At the DFT (r2SCAN) level, HfMnAs$_2$ in P-3m1, trigonal (remark: the magnetic order is undecided) shows a maximum on-site magnetic moment of 3.98 μB, a net magnetization of 0.65 T, a magnitude of the spin polarization at the Fermi level of 3 % and an E(lowest non-FM order) − E(FM) of 2 meV per magnetic atom. At the r2SCAN+U level, Co2F5 in C2 (remark: the magnetic order is undecided) shows a maximum on-site magnetic moment of 3.08 μB, a net magnetization of 0.54 T and an E(lowest non-FM order) − E(FM) of -28 meV per magnetic atom. According to DFT (r2SCAN), Mn2TlAsTe in I4mm has a maximum on-site magnetic moment of 4.01 μB, a net magnetization of 0.00 T and an E(lowest non-FM order) − E(FM) of -392.7 meV per magnetic atom. At the DFT (r2SCAN) level, TiTcSi in P4/nmm shows a maximum on-site magnetic moment of 0.49 μB, a net magnetization of 0.19 T, a magnitude of the spin polarization at the Fermi level of 17 % and an E(lowest non-FM order) − E(FM) of 4 meV per magnetic atom. According to r2SCAN+U+rVV10, LiMnSi$_2$O$_6$ in C2/c, monoclinic has a maximum on-site magnetic moment of 3.33 μB, a net magnetization of 0.00 T and an E(lowest non-FM order) − E(FM) of -2 meV per magnetic atom. At the hybrid DFT (HSE06) level, EuCuScTe$_3$ in Cmcm, orthorhombic shows a maximum on-site magnetic moment of 6.96 μB and a net magnetization of 0.49 T. According to r2SCAN+rVV10, Mn$_5$SbTe$_8$ in R-3m, rhombohedral has a maximum on-site magnetic moment of 4.39 μB, a net magnetization of 0.00 T and an E(lowest non-FM order) − E(FM) of -129 meV per magnetic atom. According to DFT (r2SCAN), nickel titanium in I4/mmm, tetragonal has a maximum on-site magnetic moment of 0.95 μB, a net magnetization of 0.00 T, a magnitude of the spin polarization at the Fermi level of 0.0 % and an E(lowest non-FM order) − E(FM) of -17 meV per magnetic atom. According to DFT (r2SCAN), BiCoAsO$_6$ in C2, monoclinic has a maximum on-site magnetic moment of 0.71 μB, a net magnetization of 0.00 T and an E(lowest non-FM order) − E(FM) of -1 meV per magnetic atom. At the DFT-PBE level, GdTiSi in P4/nmm, tetragonal shows a maximum on-site magnetic moment of 7.14 μB, a net magnetization of 1.31 T and a magnitude of the spin polarization at the Fermi level of 28 %. At the DFT (r2SCAN) level, cobalt dititanate in Cmcm, orthorhombic shows a maximum on-site magnetic moment of 2.47 μB, a net magnetization of 0.00 T and an E(lowest non-FM order) − E(FM) of -23 meV per magnetic atom. According to r2SCAN+U+rVV10, CsCr$_2$F$_6$ in Imma, orthorhombic (remark: the magnetic order is undecided) has a maximum on-site magnetic moment of 3.08 μB, a net magnetization of 0.58 T and an E(lowest non-FM order) − E(FM) of 1 meV per magnetic atom. At the DFT (r2SCAN) level, U$_3$Fe$_5$Ge$_2$ in P4/mmm, tetragonal shows a maximum on-site magnetic moment of 2.88 μB, a net magnetization of 1.12 T and a magnitude of the spin polarization at the Fermi level of 5 %. According to r2SCAN+U, Li$_2$AlMoO$_4$ in P2/c, monoclinic has a maximum on-site magnetic moment of 1.47 μB, a net magnetization of 0.00 T and an E(lowest non-FM order) − E(FM) of -705 meV per magnetic atom. According to r2SCAN+rVV10, TiBr2 in P-3m1 has a maximum on-site magnetic moment of 1.50 μB and a net magnetization of 0.00 T. According to r2SCAN+rVV10, Li$_2$CrO$_2$ in Immm, orthorhombic has a maximum on-site magnetic moment of 2.81 μB, a net magnetization of 0.00 T and an E(lowest non-FM order) − E(FM) of -220.5 meV per magnetic atom. At the DFT (r2SCAN) level, MnIrF$_6$ in R-3, rhombohedral shows a maximum on-site magnetic moment of 3.85 μB, a net magnetization of 0.47 T, a magnitude of the spin polarization at the Fermi level of 100 % and an E(lowest non-FM order) − E(FM) of 29 meV per magnetic atom. According to DFT (r2SCAN), Gd2Cr3Pt15 in R-3m has a maximum on-site magnetic moment of 7.00 μB, a net magnetization of 0.00 T, a magnitude of the spin polarization at the Fermi level of 0.0 % and an E(lowest non-FM order) − E(FM) of -23 meV per magnetic atom. According to DFT (r2SCAN), Eu$_2$IrIn in Fm-3m, cubic has a maximum on-site magnetic moment of 6.75 μB, a net magnetization of 0.00 T, a magnitude of the spin polarization at the Fermi level of 0.0 % and an E(lowest non-FM order) − E(FM) of -9 meV per magnetic atom. According to DFT (r2SCAN), Ca$_2$MnOsO$_6$ in P2$_1$/m, monoclinic has a maximum on-site magnetic moment of 3.15 μB, a net magnetization of 0.00 T and an E(lowest non-FM order) − E(FM) of -311.5 meV per magnetic atom. According to r2SCAN+U, BaFeTeO$_6$ in C222$_1$, orthorhombic (remark: the magnetic order is undecided) has a maximum on-site magnetic moment of 3.41 μB, a net magnetization of 0.35 T and an E(lowest non-FM order) − E(FM) of 0.0 meV per magnetic atom. According to DFT (r2SCAN), CePtSn in Cmc2$_1$, orthorhombic has a maximum on-site magnetic moment of 0.99 μB and a magnitude of the spin polarization at the Fermi level of 0.0 %. When CePtSn (Pnma) is measured, the ordered moment is 0.84 μB (for Ce, the root mean square of a modulated moment, at 2 K, by neutron diffraction, on a single crystal). At the r2SCAN+U level, MnAl$_2$TiO$_6$ in R3, rhombohedral shows a maximum on-site magnetic moment of 4.10 μB, a net magnetization of 0.00 T and an E(lowest non-FM order) − E(FM) of -6 meV per magnetic atom. At the r2SCAN+U level, Sr$_3$TiTcO$_7$ in I4mm, tetragonal shows a maximum on-site magnetic moment of 1.44 μB and a net magnetization of 0.00 T.